compound & symmetry & case & theory & result & measured \\
\hline
Al3Cu4 & Immm & - & r2SCAN meta-GGA & lattice constant a 2.963 Å; lattice constant b 3.242 Å; lattice constant c 18.64 Å; density 6.213 g/cm³; mean distance to the nearest neighbour 2.521 Å; shortest distance from Cu to another atom 2.502 Å & Al3Cu4 (ζ): density = 5.6 g/cm³ \\
Sn2Ta2O7 & Fd-3m & - & vdW-DF3-opt2 & lattice constant a 10.655 Å & a = 10.475 Å (pyrochlore, powder) \\
Sn3Se4Te2 & P-3m1 & +1.6% uniaxial strain along [11-20] & r2SCAN+D3(BJ) & lattice constant a 3.922 Å; lattice constant c 19.01 Å; density 6.021 g/cm³; mean distance to the nearest neighbour 2.770 Å; shortest distance from Sn to its first shell of neighbours 2.727 Å; longest distance from Sn to its first shell of neighbours 2.906 Å & - \\
Sn3Au3K & Pmmn & - & r2SCAN meta-GGA & lattice constant a 4.663 Å; lattice constant b 7.784 Å; lattice constant c 9.391 Å; density 9.608 g/cm³; mean distance to the nearest neighbour 2.893 Å; shortest distance between two atoms 2.775 Å & a = 4.661, b = 7.659, c = 9.271 Å (293 K, diffraction, on the paper's own axes) \\